Computed values

PET-MAD-S 1.6 (machine-learned potential) run on N-diniobium pentoxide, under biaxial strain of -2.4% in the (001) plane finished: mean atomic volume = 13.5 Å^3/atom; vs experiment: unstrained Nb2O5 (C2/c): volume = 11.91 Å³/atom (diffraction)
r2SCAN+rVV10 run on PaNa5Te5 (C2/m, no. 12) finished: mean atomic volume = 34.3 Å^3/atom
r²SCAN run on SnFeN2 (Pna21, no. 33) finished: mean atomic volume = 13.6 Å^3/atom
GGA-PBEsol run on CuZnLi5 (C2, no. 5) finished: mean atomic volume = 14.9 Å^3/atom
r²SCAN run on Ir2TaMg (Fm-3m, no. 225) finished: mean atomic volume = 15.5 Å^3/atom
r²SCAN run on GaIr2YCa (Imm2, no. 44) finished: mean atomic volume = 20.2 Å^3/atom
MACE-MPA-0 (machine-learned potential) run on CsK4CuO2Se (P4/mmm), -1.5% uniaxial strain along [001] finished: mean atomic volume = 29.5 Å^3/atom
r²SCAN run on SnZnLi2O4 (Pc, no. 7) finished: mean atomic volume = 11.8 Å^3/atom
rVV10 run on Pt2PdSe6 (P-31m), P-31m order with 33% unlike pairs finished: mean atomic volume = 21.7 Å^3/atom
DFT-LDA run on ordered Ca3Si0.5Ge0.5O (Imm2, no. 44), under an applied pressure of 2 GPa finished: mean atomic volume = 19.0 Å^3/atom
r²SCAN run on Al9P (Cmcm, no. 63) finished: mean atomic volume = 16.2 Å^3/atom
r²SCAN run on copper silicofluoride (P-1, no. 2) finished: mean atomic volume = 10.8 Å^3/atom
HSE06+D3 run on ScSbTe3 (P3m1, no. 156) finished: mean atomic volume = 29.4 Å^3/atom
PET-OMAD-S (machine-learned potential) run on AuTa (P4/nmm, no. 129) finished: mean atomic volume = 17.2 Å^3/atom
mBEEF run on NaRb5O2Te (P4/mmm, no. 123) finished: mean atomic volume = 36.6 Å^3/atom
r²SCAN run on Ba2AmTaO6 (R-3) finished: mean atomic volume = 15.7 Å^3/atom
PET-OMat-S (machine-learned potential) run on GaAu2Zr (Fm-3m, no. 225) finished: mean atomic volume = 18.6 Å^3/atom
r²SCAN run on Zr3S4 (Pm-3m, no. 221) finished: mean atomic volume = 19.8 Å^3/atom
OFR2 run on NiTaGe (P-6m2, no. 187) finished: mean atomic volume = 14.0 Å^3/atom
vdW-DF3-opt2 run on 1T-silicon ditelluride finished: mean atomic volume = 27.3 Å^3/atom
r²SCAN run on Zn2Au8Sb (C2/m, no. 12) finished: mean atomic volume = 17.9 Å^3/atom
optB88-vdW run on CrVMoNbC2 (P4mm, no. 99) finished: mean atomic volume = 11.7 Å^3/atom
r2SCAN+rVV10 run on FrGdTe2 (R-3m) finished: mean atomic volume = 40.4 Å^3/atom
r²SCAN run on La15Ge9O (P63mc, no. 186) finished: mean atomic volume = 29.2 Å^3/atom